Computed values

Crystal  Symmetry  Method  Result  measured
Cu2V2O7  C2/c, #15  HSE06  largest sphere-integrated Cu moment magnitude 0.70 μ_B  Cu2V2O7 (Fdd2): ordered moment 0.84 μB (for Cu, 5 K, neutron powder diffraction)
Cs2Rh3S4  Fmmm  HSE06  largest sphere-integrated Rh moment magnitude 0.73 μ_B; largest sphere-integrated S moment magnitude 0.12 μ_B  -